crystal & symmetry & functional & remark & result & experiment \\
\hline
ordered In$_{0.5}$Ga$_{0.5}$Sb & P$\bar{4}$m2 & HSE06 & a coarse k-mesh leaves it low & high-frequency dielectric constant 12.5 & In0.5Ga0.5Sb (alloy, F-43m): electronic permittivity 14.9 (polycrystal, 300 K, infrared reflectivity) \\
MgB$_9$N & R$\bar{3}$m & r²SCAN & - & high-frequency dielectric constant 6.92; ionic dielectric constant 7.83; n 2.63; birefringence magnitude 0.110; optical reflectivity at photon energies below E$_g$ 0.202; electronic polarisability 13.7 Å³ per formula unit & - \\
TlSbO3 & P-31c & HSE06 & - & high-frequency dielectric constant 4.07; n 2.02; birefringence magnitude 0.060; optical reflectivity at photon energies below E$_g$ 0.114; electronic polarisability 10.4 Å³ per formula unit & - \\
ErBi2O4Cl & P4/mmm & HSE06 & - & high-frequency dielectric constant 4.84; n 2.20; birefringence magnitude 0.139; optical reflectivity at photon energies below E$_g$ 0.141; electronic polarisability 17.7 Å³ per formula unit & - \\
bismuth zinc iridium oxide BiZn$_2$IrO$_8$ & Cmmm & HSE06 & - & high-frequency dielectric constant 8.70; n 2.95; birefringence magnitude 0.806; optical reflectivity at photon energies below E$_g$ 0.244; electronic polarisability 23.8 Å³ per formula unit & - \\
strontium niobium vanadium oxide SrNb$_2$V$_2$O$_{11}$ & R$\bar{3}$m & r²SCAN & has imaginary modes & high-frequency dielectric constant 4.51; n 2.12; birefringence magnitude 0.155; optical reflectivity at photon energies below E$_g$ 0.129; electronic polarisability 30.9 Å³ per formula unit; ω$_{LO}$,max 1029 cm-1 & - \\
titanium niobium oxide TiNb$_3$O$_6$ & R$\bar{3}$ & r2SCAN+U & - & high-frequency dielectric constant 8.95; ionic dielectric constant 12.0; n 2.99; birefringence magnitude 0.152; optical reflectivity at photon energies below E$_g$ 0.249; electronic polarisability 22.7 Å³ per formula unit & - \\
rubidium lithium zinc oxide RbLiZn$_2$O$_3$ & P4$_2$/mnm & HSE06 & - & high-frequency dielectric constant 3.33; n 1.82; birefringence magnitude 0.009; optical reflectivity at photon energies below E$_g$ 0.085; electronic polarisability 9.47 Å³ per formula unit & - \\
Cu2Fe2Ge4O13 & P21/m & HSE06 & - & high-frequency dielectric constant 3.72; n 1.93; birefringence magnitude 0.135; optical reflectivity at photon energies below E$_g$ 0.101; electronic polarisability 28.5 Å³ per formula unit & - \\
SrLaCuTe$_2$Se & Cmcm & HSE06 & - & high-frequency dielectric constant 7.43; n 2.73; birefringence magnitude 0.074; optical reflectivity at photon energies below E$_g$ 0.215; electronic polarisability 28.5 Å³ per formula unit & - \\
Y$_4$N$_2$Se$_2$S & C2/m & HSE06 & - & high-frequency dielectric constant 5.89; n 2.43; birefringence magnitude 0.096; optical reflectivity at photon energies below E$_g$ 0.173; electronic polarisability 29.6 Å³ per formula unit & - \\
triclinic CaGe$_2$O$_5$ & - & r²SCAN & - & high-frequency dielectric constant 3.54; lowest zone-centre optical mode frequency 102 cm-1; maximum zone-center phonon frequency with LO-TO splitting 875 cm-1; mean wavenumber of the polar vibrational modes 252 cm-1 & - \\
copper indium oxide Cu$_2$InO$_4$ & I4$_1$/a & HSE06 & - & high-frequency dielectric constant 6.48; n 2.55; birefringence magnitude 0.356; optical reflectivity at photon energies below E$_g$ 0.190; electronic polarisability 11.1 Å³ per formula unit & - \\
Hg$_2$SnSiP$_4$ & I$\bar{4}$ & HSE06 & - & high-frequency dielectric constant 11.7; n 3.42; birefringence magnitude 0.036; optical reflectivity at photon energies below E$_g$ 0.299; electronic polarisability 34.6 Å³ per formula unit & - \\
SrRuO3 & P21/m & HSE06 & - & high-frequency dielectric constant 5.01; n 2.24; birefringence magnitude 0.437; optical reflectivity at photon energies below E$_g$ 0.146; electronic polarisability 8.93 Å³ per formula unit & - \\
α-magnesium orthogermanate & - & HSE06 & - & high-frequency dielectric constant 2.93; n 1.71; birefringence magnitude 0.070; optical reflectivity at photon energies below E$_g$ 0.069; electronic polarisability 7.11 Å³ per formula unit & refractive index 1.717 (powder, at 589 nm, middle principal value, grain immersion in white light) \\